When tetragonal intermetallic AgAuSn (I4mm) is calculated with AM05, the lowest Γ-point phonon frequency excluding acoustic modes (imaginary reported as negative) is 97.37 cm^-1. When Ba4HfTi3O12 (R3m) is calculated with r2SCAN, the rigidity modulus is 88 GPa and the Young's modulus E is 218 GPa. We ran r2SCAN on (HfO₂)₀.₆₇(MgO)₀.₃₃ glass (remark: a learned potential made the glass) and found that its static dielectric constant is 16.291. We ran r2SCAN on monoclinic intermetallic La₈Zn₂Ga (C2/m) and found that its La 5d partial density of states at the Fermi level per eV per La atom is 0.91, its La 4f partial density of states at the Fermi level per eV per La atom is 0.11, its Zn 3d partial density of states at the Fermi level per eV per Zn atom is 0.011, its Ga 4s partial density of states at the Fermi level per eV per Ga atom is 0.033 and its Ga 4p partial density of states at the Fermi level per eV per Ga atom is 0.51. When monoclinic calcium niobium nitride Ca₂NbN₃ (C2/c) is calculated with r2SCAN shifted to the HSE06 gap, the calculated absorption onset energy minus bandgap is 0.20 eV, the lowest photon energy with direct absorption coefficient α_dir ≥ 10 μm⁻¹ is 2.43 eV, the direct-transition absorption coefficient α(589 nm) is 2.7 per μm and the ideal solar conversion efficiency of a 0.5 micron thick PV cell without phonon-assisted absorption is 18.7 %. We ran r2SCAN+rVV10 on monoclinic potassium lithium thorium selenide K₂Li₂ThSe₄ (C2/m) and found that its calculated electronic band gap is 2.59 eV. When trigonal V₄Ge₂CN (P-3m1) is calculated with r2SCAN, the 3d orbital population per V atom (occupied states) is 3.8, the mean energy of the filled vanadium 3d states measured from the Fermi level is -2.72 eV, the 4s orbital population per Ge atom (occupied states) is 1.5, the mean energy of the filled germanium 4s states measured from the Fermi level is -9.16 eV, the 4p orbital population per Ge atom (occupied states) is 2.8 and the mean energy of the filled germanium 4p states measured from the Fermi level is -3.83 eV. We ran r2SCAN on cubic ordered Zr₀.₅Ti₀.₅Zn₂ (F-43m) (remark: without LO-TO splitting) and found that its maximum zone-center phonon frequency (no LO-TO splitting) is 291 cm^-1. We ran PBEsol on SrPt2Sb2 (P4/nmm) and found that its E_form is -0.77 eV per atom. When Sr2Tc3O8 (Cmmm) is calculated with HSE06, the largest atom-resolved magnetic moment is 1.55 μ_B and the magnetic polarization J is 0.00 T. We ran PBEsol+DMFT on a Zn-for-Co substitution in cubic intermetallic RuFeCoGa (F-43m) (12.5% Zn) and found that its largest persistent d-electron local moment in the paramagnet is 2.652 μ_B and its largest instantaneous d-electron local moment is 2.849 μ_B. When Mg2Pd5InSi2 (P4/mbm) is calculated with r2SCAN, the average Bader volume per Mg atom is 6.2 Å³, the average Bader volume per Pd atom is 21.3 Å³, the average Bader volume per In atom is 17.4 Å³ and the average Bader volume per Si atom is 13.1 Å³. We ran HSE06 on chalcopyrite MgSiN2 (I-42d) and found that its calculated electronic band gap is 4.79 eV. In the lab, MgSiN2 (Pna21) shows a band gap of 5.6 eV (X-ray emission and absorption). We ran r2SCAN shifted to the HSE06 gap on rhombohedral gadolinium aluminum oxide GdAlO₃ (R-3c) and found that its lowest photon energy with direct absorption coefficient α_dir ≥ 1 μm⁻¹ is 6.58 eV, its calculated absorption onset energy minus bandgap is 0.01 eV, its lowest photon energy with direct absorption coefficient α_dir ≥ 10 μm⁻¹ is 6.70 eV, its direct-transition absorption coefficient α(589 nm) is 0.00 per μm and its ideal solar conversion efficiency of a 0.5 micron thick PV cell without phonon-assisted absorption is 0.0 %. We ran GAM on the (101) tetragonal intermetallic Ti₄IrAu surface (P4/mmm) (11.6 Å film) and found that its work function φ is 3.20 eV. We ran a dielectric-dependent hybrid + spin-orbit coupling on the KTa₀.₇₅Nb₀.₂₅O₃/NaNbO₃ interface on a (001) KTa₀.₇₅Nb₀.₂₅O₃ substrate and found that its valence band offset Ev(KTa₀.₇₅Nb₀.₂₅O₃) − Ev(NaNbO₃) is -0.191 eV, its calculated Eg(KTa₀.₇₅Nb₀.₂₅O₃) is 3.450 eV and its calculated Eg(NaNbO₃) is 3.144 eV. When tetragonal LaMgGeF (P4/nmm) is calculated with r2SCAN, the density of states effective mass for electrons is 0.42 m0, the conduction-band effective DOS at 300 K is 6.8e+18 per cm³, the E_CB2 − E_CB1 is 0.35 eV, the hole mass is 0.41 m0, the density of states effective mass of holes is 1.5 m0 and the Nv at 300 K is 4.4e+19 per cm³. We ran r2SCAN on orthorhombic magnesium iridium phosphide Mg₃Ir₂P₂ (Immm) and found that its crystallographic density Dx is 7.31 g/cc, its formation energy ΔEcp relative to the most competing phases is 124 meV atom⁻¹, its cohesive energy of the solid is 4.31 eV per atom and its DOS at the Fermi level is 0.34 per eV per atom. When BaSr2CaSe4 (Cmmm) is calculated with HSE06, the highest Γ-point phonon frequency of the simulation cell is 195.9 cm^-1 and the energy of mixing ΔE_mix (reference states: Ba₃CaSe₄ and Sr₃CaSe₄, both in space group Cmmm) is -2.443 meV atom⁻¹. When cubic ytterbium oxide YbO (Fm-3m) is calculated with r2SCAN, the average volume per atom is 13.6 A^3/atom. As measured, it has a volume of 14.35 Å³/atom (diffraction). We ran r2SCAN on the (0001) rhombohedral vanadium iridium nitride VIr₂N surface (R3m) and found that its surface formation energy is 1.90 J/m^2. We ran HSE06 on rhombohedral uranium americium oxide UAmO₄ (R-3m) and found that its maximum absolute local magnetic moment on Am (atomic-sphere integration) is 5.48 μ_B and its maximum absolute local magnetic moment on U (atomic-sphere integration) is 0.92 μ_B. We ran HSE06 on an Y vacancy defect in monoclinic YScO₂Se (P2₁/m) and found that its trap level Et − Ev (3−/−) is 0.93 eV and its trap depth Ec − Et (3−/−) is 2.32 eV. We ran r2SCAN shifted to the HSE06 gap on CuIn5S8 (C2) and found that its refractive index at 589 nm for light polarized along b is 2.59, its RI at 589 nm (vibration direction 28° from a) is 2.60 and its index of refraction at 589 nm for light polarized 28° from the c-axis is 2.62.